First-principles data

Calculations on the La-Mg-Pt-Sn compound La2MgPt4Sn3 [P-4m2, #115] with DFT (r2SCAN) yield a zz component of the La electric-field-gradient tensor in its principal axis system of 3.10 ×10²¹ V/m², a (Vxx − Vyy)/Vzz at the La site of 0.90, a La quadrupolar coupling magnitude of 15.4 MHz, a highest zero-field quadrupole resonance frequency of the La nuclei of 3.02 MHz, a zz component of the Mg electric-field-gradient tensor in its principal axis system of 1.01 ×10²¹ V/m² and a (Vxx − Vyy)/Vzz at the Mg site of 0.00.
With DFT (r2SCAN), we obtain for ordered Ba0.8Sr0.2O [I4/m, #87] a ΔEf of -2.8 eV/atom.
With r²SCAN shifted to the HSE06 gap, we obtain for NaMg3AlMo5O20 [P-1, #2] a refractive index extrapolated to infinite wavelength of 1.92, an ion-clamped dielectric constant of 3.70, a real part of the complex refractive index at 589 nm of 1.97, an optical birefringence (λ → ∞) of 0.029, a birefringence value (Δn) at λ = 589 nm of 0.032 and a constringence of 30.
Calculations on CuMnGaO4 (copper manganese gallium oxide) [P4_122, #91] with r²SCAN+U yield a Pugh ratio (K/G) of 2.71, a compressional wave velocity of 6.76 km s⁻¹, a transverse elastic wave velocity vt of 3.36 km s⁻¹, an average elastic wave velocity vm of 3.77 km s⁻¹, a Debye temperature of 516 K and a κL,min of 1.6 W/(m K).
With RPBE, we obtain for K2Mo3O10 [C2/c] (remark: it relaxed far from the starting structure) an atomic volume of 20 Å3/atom. When it is measured, the volume is 16.02 Å³/atom (diffraction).
With DFT (r2SCAN), we obtain for ScIr2PdB (scandium iridium palladium boride) [P4/mmm, #123] (remark: metallic, and in good metals electrons carry most of the heat) a Pugh ratio (K/G) of 2.50, a compressional wave velocity of 5.18 km s⁻¹, a transverse elastic wave velocity vt of 2.64 km s⁻¹, an average elastic wave velocity vm of 2.96 km s⁻¹, a Debye temperature of 364 K and a κL,min of 0.99 W/(m K).
Calculations on the La-Ni-Ga compound La4Ni3Ga [Pmm2, #25] with DFT (r2SCAN) yield a CIELAB lightness L* of 79, a CIE 1976 a* coordinate of 0.00, a colour coordinate b* of -2 and a C* value in CIELAB color space of 2.
Calculations on YAgHfS4 (yttrium silver hafnium sulfide) [Imma, #74] with DFT (r2SCAN) yield a Hf a-axis RMS displacement at 298 K of 0.086 Å, a u_rms(Hf) along b at 298 K of 0.103 Å, a u_rms,∥c(Hf, 298 K) of 0.091 Å, a S a-axis RMS displacement at 298 K of 0.092 Å, a u_rms(S) along b at 298 K of 0.102 Å and a u_rms,∥c(S, 298 K) of 0.097 Å.